DFT results

crystal	space group	theory	remark	result	measured
cubic Zn8TeSe7	F-43m, no. 216	r2SCAN	-	powder d 22.3 pm/V; largest d with pump and harmonic polarised alike 30.4 pm/V; refractive index 2.574; Miller ratio 0.125 pm/V	-
orthorhombic Mg5AgGa2	Pbam, no. 55	r2SCAN	metallic, and in good metals electrons carry most of the heat	bulk over shear modulus 2.78; longitudinal sound speed 4.42 km/s; transverse sound speed 2.18 km/s; mean sound speed 2.45 km/s; Debye temperature 272 K; minimum lattice thermal conductivity 0.68 W/(m K)	-
PrPd2O4	I41/a	HSE06	4f levels left out	calculated gap of one spin 3.01 eV	-
C15 NbCr2	Fd-3m, no. 227	r2SCAN	-	nearest neighbours (Cr–Cr) 2.44 Å; nearest neighbours (Nb–Cr) 2.87 Å	-
cubic Ti2Ir6B	Fm-3m, no. 225	PBEsol+SOC	-	density of states within about 0.2 eV of the Fermi level 0.368 states/eV per atom	-
tetragonal Ir5In2Sn5	I4mm, no. 107	r2SCAN	-	absorption of a small sphere in water (400 to 700 nm) 12 μm²/μm³; absorption of a small sphere in water (700 to 1350 nm) 6.1 μm²/μm³	-
trigonal HfP2O6F2	P-3m1, no. 164	r2SCAN+rVV10 and r2SCAN	-	strongest infrared line 1114 cm-1; strongest infrared line's intensity 6801 km/mol; total infrared intensity 9982 km/mol; highest polar longitudinal frequency 1298 cm-1	-
Sc5SiTe5	C2/m	r2SCAN+rVV10	-	colour CIELAB (L*) 69; colour CIELAB (a*) -1; colour CIELAB (b*) -1; colour CIELAB (C*) 2	-
hexagonal Pd2InTe	P-6m2, no. 187	PBEsol	-	net moment 0.00 μB per atom	-
monoclinic Ti4AuSi4	C2/m, no. 12	r2SCAN	-	electrons per atom (filled shells, Ti 3d) 3.1; band centre from the Fermi level (filled shells, Ti 3d) -1.79 eV; electrons per atom (filled shells, Au 5d) 9.5; band centre from the Fermi level (filled shells, Au 5d) -6.25 eV; electrons per atom (filled shells, Si 3p) 3.1; band centre from the Fermi level (filled shells, Si 3p) -4.02 eV	-
K3Sc3Se2STe3	Cm	r2SCAN	-	volume 28.6 Å³ per atom	-
Ag6Co	R-3	r2SCAN	-	elastic Debye temperature 230.8 K	-
tetragonal Fe4RhSi	P4/mmm, no. 123	r2SCAN+DMFT at 600 K with a fixed double counting, paramagnetic, with an assumed rate for phonons	-	resistivity at 600 K by DMFT 123 μΩ cm; paramagnet's Seebeck coefficient at 600 K by DMFT 7 μV/K	-
rock-salt PbSe	Fm-3m	r2SCAN+rVV10	-	bulk over shear modulus 1.79; longitudinal sound speed 3.41 km/s; transverse sound speed 1.93 km/s; mean sound speed 2.15 km/s; Debye temperature 208 K; minimum lattice thermal conductivity 0.43 W/(m K)	longitudinal speed of sound 3220 m/s (NaCl type), transverse speed of sound 1750 m/s, or 1.75 km/s (300 K, ultrasonic pulse-echo), mean speed of sound 1.963 km/s, Debye temperature 138 K (200 K, calorimetric)
HgHfS2	R3m	r2SCAN with spin–orbit coupling	-	valence spin splitting 14 meV; conduction spin splitting 2 meV	-
cubic CrMnPtGa	F-43m, no. 216	r2SCAN	-	reflectance (450 nm) 39 %; reflectance (550 nm) 44 %; reflectance (633 nm) 44 %; reflectance (650 nm) 43 %	-